First-principles data

Cu₄Hg₈PdGa₃S₁₆ [I4̄]
functional: r2SCAN meta-GGA
bulk modulus K: 69 GPa

V₂SeS₃ [C2/m]
functional: r2SCAN+rVV10
bulk modulus K: 38 GPa

Na₂TeI₆ [P3̄1m]
functional: r2SCAN+rVV10
bulk modulus K: 18 GPa

CaCo₂Pb₂ [I4/mmm]
functional: HSE06 hybrid DFT
bulk modulus K: 74 GPa

VO(PO₄) [P4/nmm]
functional: r2SCAN meta-GGA
bulk modulus K: 63 GPa

Ta₅Nb₅Mn₂ [Pmmm], (1+1) SL
functional: SevenNet-l3i5 (machine-learned potential)
bulk modulus K: 191 GPa

C14H10N4 [P-1]
functional: r2SCAN+rVV10
bulk modulus K: 18 GPa

SnSO₄ [Pnma]
functional: r2SCAN+rVV10
bulk modulus K: 30 GPa

ZrRuRhGa [F4̄3m]
functional: r2SCAN meta-GGA
bulk modulus K: 206 GPa

MgGeSbAs [P4̄], (2+2) SL
functional: PET-MAD-S 1.6 (machine-learned potential)
bulk modulus K: 48 GPa

Ca₂Mg₇ [R3̄m]
functional: r2SCAN meta-GGA
bulk modulus K: 33 GPa

W₅Ti₃ [Pm]
functional: GGA-PBEsol
bulk modulus K: 233 GPa

BeWO₄ [I4₁/amd]
functional: r2SCAN+U
bulk modulus K: 285 GPa

Mg₈Pd₂Pt [Immm]
functional: r2SCAN meta-GGA
bulk modulus K: 71 GPa

K₂ZnH₄ [Pnma]
functional: r2SCAN meta-GGA
bulk modulus K: 19 GPa

Nb₃AuC [Cmcm]
functional: r2SCAN meta-GGA
bulk modulus K: 209 GPa

EuF₃ [Pnma]
functional: r2SCAN meta-GGA
bulk modulus K: 121 GPa

La₂MoO₄(SeO₃)₂ [P1̄]
functional: r2SCAN meta-GGA
bulk modulus K: 64 GPa

MoPt₃ [R3̄m]
functional: HSE06 hybrid DFT
bulk modulus K: 279 GPa

HfTa2 [P63/mmc]
functional: r2SCAN meta-GGA
bulk modulus K: 163 GPa

LiFePO4 [Cmcm]
functional: r2SCAN+U
bulk modulus K: 118 GPa
lab value: LiFePO4 (olivine, Pnma): bulk modulus 99 GPa (powder, 300 K, equation of state from X-ray diffraction)

HfTa₃ [P4/mmm]
functional: HSE06 hybrid DFT
bulk modulus K: 173 GPa